Simulation summary

formula & space group & case & lab value & method & remark & calculated energy band gap [eV] \\
\hline
AgCaCl$_6$U & P$\bar{3}$, trigonal & - & - & r2SCAN+rVV10 & - & 1.3 \\
tetragonal germanium oxide & - & (001) biaxial strain, ε = +1.5% & unstrained GeO2 (rutile, P42/mnm): band gap 4.6 eV & PBE & - & 1.5 \\
ClCu$_6$InO$_8$ & Fm$\bar{3}$m, cubic & - & - & r²SCAN & - & 0.0 \\
AgInTe$_2$ (silver indium telluride) & Pmc2$_1$, orthorhombic & - & AgInTe2 (I-42d): band gap 1.04 eV & HSE06 & - & 0.8 \\
Ba$_2$BiO$_6$Sb & P4/mmm, tetragonal & - & - & PBEsol & - & 0.0 \\
CuAu-ordered AlGaN$_2$ & - & (001) biaxial strain, ε = +1% & - & GW (G₀W₀@PBE) & - & 4.2 \\
zinc-blende aluminum antimonide & - & (110) biaxial strain, ε$_∥$ = +3%, ε$_⊥$ = 0 & unstrained AlSb (sphalerite, F-43m): band gap 1.6 eV (298 K) & PBE+D3 & - & 0.8 \\
CsInS$_2$ & C2/c, monoclinic & - & - & r2SCAN+rVV10 & - & 2.9 \\
Ti3Sb & Pm-3n & - & band gap 0 eV (A15, a metal, no gap) & MS2 & - & 0.0 \\
C$_2$Nd$_2$SeZr & P6$_3$/mmc, hexagonal & - & - & HSE06 & 4f levels left out & 0.0 \\
BiI$_2$O$_2$Sb & Cm, monoclinic & - & - & HSE06 & - & 2.2 \\
Bi$_2$Pd$_3$S$_2$ & I2$_1$3, cubic & - & - & r²SCAN & - & 0.0 \\
O$_8$TiZr$_3$ & P1, triclinic & - & - & HSE06 & - & 5.0 \\
tetragonal perovskite lead titanium oxide & - & - & - & HSE06 & - & 2.9 \\
S$_5$SeSn$_2$Ti & P3m1, trigonal & ε = +2.25% along [0001], all other strain components zero & - & GLLB-SC & - & 0.5 \\
CaIn$_2$Rh & Cmcm, orthorhombic & - & - & r²SCAN & - & 0.0 \\